SrGa2Te4 (Cccm) by r2SCAN and r2SCAN+rVV10 → high-frequency dielectric constant ε∞ 8.13, ionic dielectric constant 4.04, refraction index 2.85, double refraction 0.460, sub-bandgap reflectance 0.231, electronic part of the polarisability (αel) 38.6 Å³ per formula unit
Ba₂ScInS₅ (Cmc2₁, orthorhombic) by r2SCAN+rVV10 → rms displacement of Ba along the a axis at 298 K 0.090 Å, rms displacement of Ba along the b axis at 298 K 0.103 Å, 298 K rms displacement ⟨u_c²⟩^(1/2) of barium atoms 0.107 Å, rms displacement of Sc along the a axis at 298 K 0.095 Å, rms displacement of Sc along the b axis at 298 K 0.097 Å, 298 K rms displacement ⟨u_c²⟩^(1/2) of scandium atoms 0.097 Å
Au₅In (P-62m, hexagonal) by DFT-LDA → formation energy from the elements -0.10 eV per atom
PtCu₂Sn₂ (P-6m2, hexagonal) by PET-MAD-S 1.6 (machine-learned potential) → bulk elastic modulus 116 GPa
amorphous Se₄₁As₄₀Ge₁₉ by r2SCAN+rVV10 (remark: a learned potential made the glass) → mass density ρm 4.456 g/cc, elastic modulus (E) 20.004 GPa, CN_avg 2.777, bond length (mean) 2.436 Å, formation energy E_f -0.053 eV per atom
Zr₃Ag₄ (I4/mmm, tetragonal) by DFT (r2SCAN) → 4d orbital population per Zr atom (occupied states) 3.1, normalized first moment of the occupied Zr 4d projected density of states about EF -1.71 eV, 4d orbital population per Ag atom (occupied states) 9.7, normalized first moment of the occupied Ag 4d projected density of states about EF -5.38 eV
BaAuGa₂Ge (I-4m2, tetragonal) by DFT (r2SCAN) → lightness (L*) 81, a* value -2, colour coordinate b* 2, C* 3
CsNaTe (P4/nmm, tetragonal), Tm at the Na position (TmNa), in the growth that favours it most by r2SCAN+rVV10 with HSE06 band edges (remark: further charges may be stable) → formation energy for EF in the middle of the band gap -0.21 eV
CV₂ (P-3m1, trigonal), +1% uniaxial strain along [0001] by DFT (PBEsol) → calculated VBM–CBM gap 0.00 eV [experiment: unstrained VC0.5 (alloy, orthorhombic, Pbcn): band gap = 0 eV (a metal, no gap)]
Ag₂GeS₃ (Cc, monoclinic) by r2SCAN0 → volume per atom 22.2 A^3/atom [experiment: Ag2GeS3 (Cmc21): volume = 22.06 Å³/atom (diffraction)]
Y3Ag3Au2 (P-62m) by DFT (r2SCAN) → elastic shear modulus 30.0 GPa, elastic modulus (E) 80.2 GPa, Poisson ratio 0.34, mass per unit volume 9.03 g/cc, bulk modulus 81.2 GPa, A^U 0.14
Ta₅Pt (Cmmm, orthorhombic) by DFT-LDA → mean density of states in a window of roughly ±0.2 eV centred on EF 0.759 states/eV per atom
bixbyite In₂O₃ (Ia-3, cubic), Na at the In position (NaIn), site 24d at 0.28 0 0.25, in the growth that favours it most by r2SCAN with HSE06 band edges (remark: further charges may be stable) → defect formation energy of the 0 charge state for EF at the valence band edge 3.53 eV, defect formation energy of the -1 charge state for EF at the valence band edge 4.93 eV, defect formation energy of the -2 charge state for EF at the valence band edge 6.51 eV
BaHgGe₂O₆ (P2₁/c, monoclinic) by DFT (r2SCAN) → calculated VBM–CBM gap 2.29 eV
I-Cu₂WS₄ (I-42m, tetragonal), neutral S vacancy (VS), S-rich by r2SCAN+rVV10 → formation energy 3.41 eV
CoAuF₆ (P-1, triclinic), (1 1 1) surface, terminated by F (out of CoAuF₂) over a half layer of F, a half layer of F, CoAuF (out of CoAuF₂) and 2 F, from the bulk band edges by hybrid DFT (HSE06) → surface EA 7.46 eV
GdPaMn₄Si₄ (P4/mmm, tetragonal) by DFT (r2SCAN) → g(EF) 0.54 per eV per atom
SrCa₃SiGeO₈ (C2, monoclinic) by r2SCAN+D3(BJ) → calculated VBM–CBM gap 4.55 eV
Zn6Ga5 (C2/m) by DFT (r2SCAN) → σ_abs/V for a small spherical nanoparticle in water at λ = 400–700 nm 4.0 μm²/μm³, σ_abs/V for a small spherical nanoparticle in water at λ = 700–1350 nm 1.3 μm²/μm³
Sc₂Cu₂C (R-3m, rhombohedral) by DFT (r2SCAN) → c-axis resistivity–mean free path product 19.68 10⁻¹⁶ Ω m²
MnFePt₆ (P4/mmm, tetragonal) by r2SCAN + spin-orbit coupling → magnetic anisotropy energy density -0.85 MJ/m³, magnetic anisotropy energy (MAE) -0.32 meV per magnetic atom, μ₀M_spin 0.96 T
TaV₂O₆ (Amm2, orthorhombic), XPS O 1s signal by hybrid DFT (HSE06) → core-level-to-VBM binding energy difference 528.33 eV
LiBiGeS4 (P4/nnc) by r2SCAN+rVV10 → bulk elastic modulus 22 GPa
Mg₃ZrAu₂ (Pmc2₁, orthorhombic) by DFT (r2SCAN) → lightness (L*) 84, a* value -1, colour coordinate b* 2, C* 2
Mg₃As₂ (R-3c, rhombohedral) by hybrid DFT (HSE06) → calculated minimum vertical gap between the valence and conduction bands 1.52 eV, calculated energy gap including spin-orbit interaction 1.49 eV [experiment: Mg3As2 (cubic, Ia-3): band gap = 2.6 eV]
HfTi₄C₄P (I4/mmm, tetragonal) by DFT-LDA → calculated VBM–CBM gap 0.00 eV
Ca2CuCoN2 (Pmmm), at 600 K by DFT (r2SCAN) → κph ∥ a 14 W/(m K), lattice thermal conductivity κl in the b direction 8.9 W/(m K), lattice thermal conductivity κl in the c direction 2.9 W/(m K)
Ca₅Sb₃/4H-SiC(000-1) contact by DFT (r2SCAN) → interface energy E_int 1.86 J m-2
AcNp2O8 (Cm) by r2SCAN+U → magnetisation μ0M 0.066 T
SrPdPtIn2 (P4/nmm) by DFT (r2SCAN) → intraband plasma frequency 4.76 eV, rms electron group velocity at EF 6.56 ×10⁵ m/s, ρλ 14.9 ×10⁻¹⁶ Ω m², ωp,min 3.55 eV, maximum plasma frequency 5.26 eV, ρλ product along the best axis 11.9 ×10⁻¹⁶ Ω m²
BaZnO₂ (Cmcm, orthorhombic), mobile electrons by HSE06 + spin-orbit coupling → maximum S²σ/τ at 300 K 2.4 ×10¹⁰ W/(m K² s), maximum S²σ/τ at 600 K 8.2 ×10¹⁰ W/(m K² s), maximum S²σ/τ at 900 K 17 ×10¹⁰ W/(m K² s)
Mn₅Sb(PO₄)₆ (P1, triclinic) by r2SCAN+U → electron mass 7° off the [10−1] direction 1.7 m₀, electron mass 8° off the [101] direction 3.3 m₀, electron effective mass perpendicular to the ac plane 23 m₀